Simulation summary

We ran MACE-MPA-0 (machine-learned potential) on NbGaO4 (C2/m) (biaxially strained by +3% in the (001) plane) and found that its volume per atom is 13.5 Å³ per atom. When unstrained NbGaO4 (C2) is measured, the volume is 12.59 Å³/atom (diffraction).

When Si2H8N2 (P21/c) (P = 2 GPa) is calculated with DFT (LDA), the volume per atom is 8.2 Å³ per atom.

When AlPd2 (I4/mmm) is calculated with hybrid DFT (HSE06), the volume per atom is 14.3 Å³ per atom.

When NaCl-type InTe (uniaxial [111] strain of +2.4%) is calculated with AM05, the volume per atom is 30.1 Å³ per atom. When unstrained InTe (Fm-3m) is measured, the volume is 29.22 Å³/atom (diffraction).

We ran DFT (r2SCAN) on MgAgAs-type PtTiGe (uniaxial [110] strain of +0.75%) and found that its volume per atom is 17.6 Å³ per atom.

We ran DFT (LDA) on KHS (P21/m) (remark: doubtful: it relaxed to a cell whose proportions differ from the given one's by over 8%) and found that its volume per atom is 20.6 Å³ per atom.

When Tm3PmNd4Se8 (R-3m) is calculated with r²SCAN+rVV10, the volume per atom is 24.6 Å³ per atom.

When MgAg2Ga2 (C2/m) is calculated with DFT (r2SCAN), the volume per atom is 17.6 Å³ per atom.

When AlGa3PAs3 (Pmm2) (uniaxial [010] strain of +0.75%) is calculated with PET-OMat-S (machine-learned potential), the volume per atom is 23.1 Å³ per atom.

When VHfBr6 (P-31m) is calculated with HSE06+D3(BJ), the volume per atom is 28.9 Å³ per atom.

We ran DFT (r2SCAN) on Fe5Ti4Zr (P4/mmm) and found that its volume per atom is 14.2 Å³ per atom.

We ran DFT (r2SCAN) on LiSb3O4I2 (Amm2) and found that its volume per atom is 19.5 Å³ per atom.

When MoW4Nb3 (P4/mmm) is calculated with DFT (r2SCAN), the volume per atom is 16.5 Å³ per atom.

We ran GFN1-xTB (tight binding) on GaIn4P4As (I-4m2) (P = 2 GPa) and found that its volume per atom is 25.1 Å³ per atom.

When W3NbCN3 (Amm2) is calculated with DFT (r2SCAN), the volume per atom is 10.4 Å³ per atom.

We ran r²SCAN-L on Pd3InSn2 (P6/mmm) and found that its volume per atom is 20.8 Å³ per atom.